First-principles data

At the hybrid DFT (HSE06) level, tetragonal NpMn$_{2}$Ge$_{2}$ (I4/mmm, no. 139) (remark: not the ground state; doubtful) shows a volume of 19.6 Å³ per atom. At the DFT (r2SCAN) level, tetragonal Mg$_{2}$SnTe$_{4}$ (I$\bar{4}$2m, no. 121) shows a volume of 36.6 Å³ per atom. At the HISS level, tetragonal Pt$_{3}$Ni$_{2}$Au (P4/mmm, no. 123) (under an applied pressure of 7.5 GPa) (remark: doubtful) shows a volume of 14.0 Å³ per atom. According to PET-OMat-S+D3(BJ) (machine-learned potential), monoclinic C$_{18}$H$_{10}$Cl$_{2}$N$_{2}$O$_{4}$ (P2$_{1}$/c, no. 14) has a volume of 10.2 Å³ per atom. As measured, it has a volume of 10.73 Å³/atom (305 K, diffraction). According to hybrid DFT (HSE06), orthorhombic calcium orthostannate (Pbam, no. 55) ((001) plane strained biaxially by -1.5%) has a volume of 12.8 Å³ per atom. When unstrained Ca2SnO4 (Pbam) is measured, the volume is 13.02 Å³/atom (diffraction). At the DFT (r2SCAN) level, hexagonal V$_{2}$Ag$_{3}$Sb$_{4}$ (P6$_{3}$/mmc, no. 194) shows a volume of 21.3 Å³ per atom. At the PET-OMAD-S (machine-learned potential) level, Nb7C2N5 (Immm) (-2% biaxial strain in the (010) plane) shows a volume of 10.4 Å³ per atom. According to hybrid DFT (HSE06), hexagonal Al$_{3}$NP$_{2}$ (P6$_{3}$mc, no. 186) has a volume of 16.8 Å³ per atom. According to hybrid DFT (HSE06), Li4Sn3O8 (R-3m) has a volume of 10.8 Å³ per atom. According to DFT (PBEsol), Ca12N (P-3m1) has a volume of 35.8 Å³ per atom. At the DFT (PBEsol) level, tetragonal cobalt digermanide (I4/mcm, no. 140) shows a volume of 13.5 Å³ per atom. At the DFT (r2SCAN) level, hexagonal Sc$_{4}$C$_{2}$SbSe (P$\bar{6}$m2, no. 187) shows a volume of 17.2 Å³ per atom. At the hybrid DFT (HSE06) level, rhombohedral InGa$_{4}$PSb$_{4}$ (R3m, no. 160) shows a volume of 28.4 Å³ per atom. According to DFT (r2SCAN), Rh3PtSn4 (Pm) has a volume of 19.0 Å³ per atom. According to HSEsol, tetragonal TiCu$_{4}$Al$_{3}$ (P4/mmm, no. 123) has a volume of 13.1 Å³ per atom. At the DFT (r2SCAN) level, orthorhombic Zr$_{2}$Zn$_{3}$Ga$_{3}$ (Pmmm, no. 47) shows a volume of 16.4 Å³ per atom.